Computed values

r2SCAN run on Al₃As₄Ga₅Sb₄ [Amm2, orthorhombic], under uniaxial strain of -3% in the [100] direction finished: strain energy per atom = 7.913 meV/atom, applied uniaxial stress (σ > 0 for tension) = -3.325 GPa
r2SCAN+rVV10 run on AgGaSe₃Zn [Cm, monoclinic] finished: percentage lattice strain Δa/a at 1% volume dilatation = 0.29, percent change in lattice parameter b per 1% change in volume = 0.40, % change in c per 1% change in cell volume = 0.29
PBEsol+DMFT run on CsMnCl3 [Pm-3m] finished: maximum dynamically screened moment of a d shell in the paramagnetic state = 4.870 μB, largest instantaneous d-electron local moment = 4.883 μB
r2SCAN run on MgHgS2 [Cm] finished: shear modulus = 17.6 GPa, Young's modulus E = 47.9 GPa, Poisson's ratio ν = 0.36, mass per unit volume = 4.95 g/cc, incompressibility K = 58.5 GPa, elastic anisotropy (universal index) = 1.3
r2SCAN run on Ca₂CuIrN [P4/mmm, tetragonal] finished: unscreened free-carrier plasma energy ħω_p = 4.77 eV, minimum unscreened plasma energy over polarizations = 2.96 eV, lowest plasmon energy = 13.73 eV, negative of the ratio of the real to the imaginary part of the permittivity at 633 nm = 0.39, solar absorptance αs (opaque) = 43 %, daylight transmission at 10 nm thickness = 37 %
r2SCAN shifted to the HSE06 gap run on gallium arsenide finished: direct absorption coefficient at 589 nm = 4.6 per μm, maximum theoretical PV efficiency for a 0.5-micrometer-thick absorber (direct absorption only) = 30.6 %
r2SCAN+rVV10 run on monoclinic La₂SiO₅(101̄) on B1 KF(100) finished: work of separation W_sep = 0.44 J/m², closest atomic contact across the interface = 2.43 Å, potential step due to the interface dipole = 2.21 eV
PET-OMat-S (machine-learned potential) run on Ba₄CuPt₂Sb₄Zn [Imm2, orthorhombic], under uniaxial strain of -2% in the [001] direction finished: strain energy per atom = 2.359 meV/atom, applied uniaxial stress (σ > 0 for tension) = -1.249 GPa
r2SCAN run on Hf₂Mn [C2/m, monoclinic] finished: PDOS(EF) of hafnium 5d orbitals per eV per atom of Hf = 0.71, PDOS(EF) of manganese 3d orbitals per eV per atom of Mn = 0.39
r2SCAN run on AgHgO₈S₂ [C2/m, monoclinic] finished: 2p orbital population per O atom (occupied states) = 4.9, mean energy of the filled oxygen 2p states measured from the valence band edge = -3.54 eV
r2SCAN+SOC run on Bi₄Sc₂Sr₃ [C2/m, monoclinic], mobile holes (h⁺) (remark: The undoped crystal's own electrons and holes change the coefficient by 10 μV/K or more up to 10¹⁸ per cm³ at 300 K, up to 10²⁰ at 600 K and up to 10²⁰ at 900 K, and the second set's often at heavier doping and lower temperature too. Those values hang on the gap, and on giving electrons and holes the same relaxation time. r2SCAN usually makes a gap too narrow) finished: maximum power factor per unit relaxation time (PF/τ) at 300 K = 5.1 ×10¹⁰ W/(m K² s), maximum power factor per unit relaxation time (PF/τ) at 600 K = 9.9 ×10¹⁰ W/(m K² s), maximum power factor per unit relaxation time (PF/τ) at 900 K = 12 ×10¹⁰ W/(m K² s)
r2SCAN run on Y6PtAs2Se3 [C2/m] finished: enthalpy of formation = -1.86 eV per atom
r2SCAN run on B₃BaC₂N [C2/c, monoclinic] finished: net magnetization = 0.00 μB/atom
r2SCAN+U run on CrFeMgO₄ [P4₁22, tetragonal] finished: bandgap pressure coefficient αP = -6.8 meV/GPa, calculated band gap volume deformation potential = 1.22 eV, calculated change in the smallest direct energy gap per unit volumetric strain = 1.22 eV, d(log moment)/d(log volume) = 0.16, incompressibility K = 180 GPa
r2SCAN run on B₅CoTa₃ [Amm2, orthorhombic], (001) surface finished: surface energy γ = 2.76 J/m²
r2SCAN+SOC run on Mg2GaSbN4 [Pmn21], holes finished: Seebeck coefficient at 600 K and a carrier concentration of 1e+18 cm⁻³ = 762 μV K⁻¹, Seebeck coefficient at 600 K and a carrier concentration of 1e+19 cm⁻³ = 563 μV K⁻¹, Seebeck coefficient at 600 K and a carrier concentration of 1e+20 cm⁻³ = 367 μV K⁻¹, Seebeck coefficient at 600 K and a carrier concentration of 1e+21 cm⁻³ = 184 μV K⁻¹
r2SCAN+SOC run on Al₂CoCrRh₂Ti₂ [P4̄m2, tetragonal] finished: orbital moment μL of Co for spins parallel to the c axis = 0.037 μB, orbital contribution to the Co magnetic moment with spins oriented along the a axis = 0.037 μB
r2SCAN run on O₅Pd₂Sr₃ [Immm, orthorhombic] finished: interband contribution to ε2 at 0.5 eV = 0.14, interband contribution to ε2 at 0.75 eV = 0.22, interband contribution to ε2 at 1 eV = 0.14, interband contribution to ε2 at 1.25 eV = 0.12, interband contribution to ε2 at 1.5 eV = 0.46, interband contribution to ε2 at 2 eV = 2.6
r2SCAN run on MoFeAs2 [Pmc21] finished: mean Bader effective charge QB of Mo = 0.71 e, mean Bader effective charge QB of Fe = 0.50 e, mean Bader effective charge QB of As = -0.60 e
r2SCAN run on D1a Cu₄Ti finished: minimum optical phonon frequency ω_min at the Γ point (imaginary modes negative) = 163.4 cm^-1
r2SCAN run on Au₃Pd₄Sc₂ [C2/m, monoclinic] finished: DOS at EF = 0.46 per eV per atom
MACE-MPA-0 (machine-learned potential) run on Cd4SSe2Te [R3m], -2% biaxial strain in the (10-10) plane finished: minimum optical phonon frequency ω_min at the Γ point (imaginary modes negative) = 23.75 cm^-1
rVV10 run on YClBr2 [C2/m], sheet, 1 layer finished: cleavage energy Ecl = 0.19 J/m²
r2SCAN+rVV10 run on Bi₂InSr₂ [Cmc2₁, orthorhombic] finished: In–Bi nearest-neighbor distance = 3.01 Å, Sr–Bi nearest-neighbor distance = 3.34 Å
r2SCAN+U run on RbPuO(AsO4) [C2/c] finished: 4s orbital population per As atom (occupied states) = 0.5, mean energy of the filled arsenic 4s states measured from the valence band edge = -9.05 eV, 4p orbital population per As atom (occupied states) = 1.2, mean energy of the filled arsenic 4p states measured from the valence band edge = -5.53 eV, 2p orbital population per O atom (occupied states) = 4.9, mean energy of the filled oxygen 2p states measured from the valence band edge = -3.07 eV
HSE06+SOC run on cesium magnesium iodide [P6₃/mmc, hexagonal], mobile holes (h⁺) finished: Seebeck coefficient at 300 K and a carrier concentration of 1e+18 cm⁻³ = 598 μV K⁻¹, Seebeck coefficient at 300 K and a carrier concentration of 1e+19 cm⁻³ = 401 μV K⁻¹, Seebeck coefficient at 300 K and a carrier concentration of 1e+20 cm⁻³ = 214 μV K⁻¹, Seebeck coefficient at 300 K and a carrier concentration of 1e+21 cm⁻³ = 92 μV K⁻¹
r2SCAN+U run on KO₁₂Pu₃Rb₄ [I4/m, tetragonal] finished: E_hull = 0.0 meV/atom, mass per unit volume = 6.46 g/cc
rev-vdW-DF2 run on AlB2-type MgB2 [P6/mmm] (remark: without LO-TO splitting) finished: highest optical phonon frequency at Γ = 684 cm^-1
r2SCAN+rVV10 run on a-ZTO (Zn:Sn = 52:48) (remark: a learned potential made the glass) finished: average BEC of O = -2.07 e, average BEC of Sn = 3.99 e, average BEC of Zn = 2.20 e
r2SCAN run on Ru2MnSn [P4/mmm] finished: maximum integrated spin magnetization within an atomic sphere = 3.68 μB; vs measured: Ru2MnSn (Fm-3m): ordered moment = 3.4 μB (for Mn, 15 K, neutron powder diffraction)
r2SCAN run on Ca₃GaSn₃ [C2/m, monoclinic] finished: stiffness matrix element C11 = 74.1 GPa, stiffness matrix element C12 = 30.9 GPa, stiffness matrix element C13 = 19.7 GPa, stiffness matrix element C22 = 70.4 GPa, stiffness matrix element C23 = 27.9 GPa, stiffness matrix element C33 = 90.3 GPa
revPBE+D3 run on rock-salt lithium hydride finished: enthalpy of formation = -0.53 eV per atom; vs measured: formation enthalpy = -90 kJ/mol (cubic)